First-principles data

CsNa<sub>2</sub>As in Fm-3m was studied in r2SCAN0, where its volume equals 28.1 Å³ per atom.

ThNI in P4/nmm was studied in r2SCAN+D3(BJ), where its volume equals 26.2 Å³ per atom.

Within DFT-PBEsol, K<sub>2</sub>SrSnTe<sub>4</sub> in I-42m (-0.75% [100] uniaxial strain) is found to have a volume of 34.8 Å³ per atom.

Within r2SCAN+rVV10, Cs<sub>3</sub>VTe<sub>4</sub> in Cmc2<sub>1</sub> is found to have a volume of 45.6 Å³ per atom.

Within DFT-PBEsol, Zn<sub>4</sub>SnSiO<sub>8</sub> in I-4 is found to have a volume of 12.3 Å³ per atom.

Measurements on Ni2TiGa (Fm-3m) find a volume of 12.71 Å³/atom (diffraction). Within DFT-r2SCAN, Heusler Ni<sub>2</sub>TiGa is found to have a volume of 12.4 Å³ per atom.

Within MS0, RbTlO in R3m is found to have a volume of 24.7 Å³ per atom.

KAgCl<sub>2</sub> in R-3m was studied in DFT-r2SCAN, where its volume equals 36.6 Å³ per atom.

CrCuAu6 in P4/mmm was studied in DFT-r2SCAN, where its volume equals 16.6 Å³ per atom.

La3Co2Ga2 in Immm was studied in DFT-r2SCAN, where its volume equals 24.1 Å³ per atom.

Hf<sub>2</sub>GaN in P6<sub>3</sub>/mmc was studied in DFT-r2SCAN, where its volume equals 15.4 Å³ per atom.

C8H10FN3O5 in P21 was studied in r2SCAN+rVV10, where its volume equals 8.8 Å³ per atom.

Cs3Tl2GaO6 in C2/m was studied in DFT-HSE06, where its volume equals 16.9 Å³ per atom.

Cs<sub>3</sub>AuCl<sub>2</sub> in I4/mmm was studied in DFT-PBEsol, where its volume equals 42.2 Å³ per atom.

Y6CoSb2 in P-62m was studied in r2SCAN+rVV10, where its volume equals 26.8 Å³ per atom.

In the lab, BiInO3 (Pna21) shows a volume of 13.99 Å³/atom (diffraction). BiInO<sub>3</sub> in R3c was studied in DFT-r2SCAN, where its volume equals 14.5 Å³ per atom.

Tl<sub>2</sub>HgS<sub>2</sub> in P-1 was studied in r2SCAN+rVV10, where its volume equals 27.5 Å³ per atom.

Pd<sub>8</sub>Bi<sub>2</sub>S in Immm was studied in DFT-r2SCAN, where its volume equals 17.1 Å³ per atom.

Within DFT-PBEsol, V4ZnGa3 in P-4m2 is found to have a volume of 13.6 Å³ per atom.

When Cs3AuGe4 (Pmmn) is measured, the volume is 35.69 Å³/atom (diffraction). Within DFT-r2SCAN, Cs<sub>3</sub>AuGe<sub>4</sub> in Pmmn is found to have a volume of 36.8 Å³ per atom.

Within DFT-r2SCAN, Ca<sub>4</sub>RhO<sub>6</sub> in R-3c is found to have a volume of 12.6 Å³ per atom.

Experiment gives AuZn (Pm-3m) a volume of 16.23 Å³/atom (diffraction). B2 AuZn was studied in DFT-PBEsol, where its volume equals 15.3 Å³ per atom.

AgBr₄Mn in C2/m was studied in r2SCAN+U+rVV10, where its volume equals 26.9 Å³ per atom.

As measured, AgTe (Pnma) has a volume of 25.74 Å³/atom (diffraction). empressite (AgTe) was studied in DFT-r2SCAN, where its volume equals 26.8 Å³ per atom.